Calculated properties

Sc2ZrCo3 in P4/mmm was studied in GGA-PBEsol, where its volume equals 15 Å³/atom.
Within r2SCAN+rVV10, Rb2Au2UTe4 in C2/m is found to have a volume of 34 Å³/atom.
YSc2GaN4 in Cmmm was studied in r²SCAN, where its volume equals 12 Å³/atom.
NbZr5Si4 in P4/m, no. 83 was studied in r²SCAN, where its volume equals 18 Å³/atom.
Cu2BaS2 in I4/mmm, no. 139 was studied in DFT-LDA, where its volume equals 18 Å³/atom. Experimentally, Cu2BaS2 (Pnma) has a volume of 19.51 Å³/atom (diffraction).
Within GGA-PBEsol, MgScTiCSn in Pmmm, no. 47 is found to have a volume of 16 Å³/atom.
Mg2CaAsP in P-3m1, no. 164 (superlattice period 2 + 2) was studied in GGA-PBEsol, where its volume equals 22 Å³/atom.
Within HSE, Na2TeCl2Br4 in I4/m, no. 87 (remark: doubtful: it relaxed to a cell whose proportions differ from the given one's by over 8%) is found to have a volume of 32 Å³/atom.
BaBeSbH in P3m1 was studied in GGA-PBEsol, where its volume equals 20 Å³/atom.
Within r²SCAN, ScAu3PtMgO6 in P6_322, no. 182 is found to have a volume of 13 Å³/atom.
Within HSE06+D3(BJ), NbS2IBr in P-1, no. 2 is found to have a volume of 25 Å³/atom.
BaAsF in C2/m, no. 12 was studied in r2SCAN+rVV10, where its volume equals 24 Å³/atom.
Within r²SCAN, IrRh9Mo2 in P-1, no. 2 is found to have a volume of 14 Å³/atom.
Within GGA-PBEsol, ZrSnSe4 in I-4, no. 82 is found to have a volume of 30 Å³/atom.
Bi2Mg5Sb8 in I4_122, no. 98 was studied in r2SCAN+rVV10, where its volume equals 31 Å³/atom.
wolframite-type TaScO4 was studied in GGA-PBEsol, where its volume equals 12 Å³/atom.